rhombohedral HfInScS5 (space group R3m, rhombohedral) | r2SCAN+rVV10 | V/N 23.0 Å3/atom
P-3m1 TiSe2(0001) on Fm-3m Pd(111) | r2SCAN+rVV10 | work of separation per unit area 1.57 J/m2 | minimum distance across the interface d_min 2.38 Å | contact potential difference Φ(film) − Φ(substrate) 0.29 eV
Rb5CuP2 (space group P63/mmc) | r2SCAN+rVV10 shifted to the HSE06 gap | n(0) 2.39 | ε_∞ 5.71 | n(589 nm) 3.27 | Δn (long-wavelength limit) 0.420 | refractive-index anisotropy at 589 nm 1.137 | energy at which direct absorption first reaches 1 per micrometre 1.48 eV
trigonal InZnTlCl6 (space group P312, trigonal) | r2SCAN+rVV10 | E(VB) − E(VB−1) 0.84 eV
LaZnInSe3 (space group P21/m) | r2SCAN+rVV10 shifted to the HSE06 gap | calculated E_onset − E_g 0.25 eV | energy at which direct absorption first reaches 10 per micrometre 2.88 eV | 589 nm absorption coefficient due to k-conserving transitions 0.00 per μm | ideal solar conversion efficiency of a 0.5 micron thick PV cell without phonon-assisted absorption 14.6 %
MgTe (space group F-43m), +2.4% uniaxial strain along [001] | r2SCAN meta-GGA | V/N 33.9 Å3/atom; vs experiment: unstrained MgTe (P63mc): volume 32.42 Å³/atom (diffraction)
tetragonal Fe2SrAsP (space group I4mm, tetragonal) | r2SCAN meta-GGA | electron occupation of the 3d subshell per iron atom 6.8 | centroid of the occupied Fe 3d PDOS (E_F = 0) -2.93 eV | electron occupation of the 4s subshell per arsenic atom 1.7 | centroid of the occupied As 4s PDOS (E_F = 0) -11.61 eV | electron occupation of the 4p subshell per arsenic atom 4.3 | centroid of the occupied As 4p PDOS (E_F = 0) -3.56 eV
LaScSn (space group I4/mmm) | r2SCAN meta-GGA | average Bader charge of La 1.26 e | average Bader charge of Sc 0.98 e | average Bader charge of Sn -2.24 e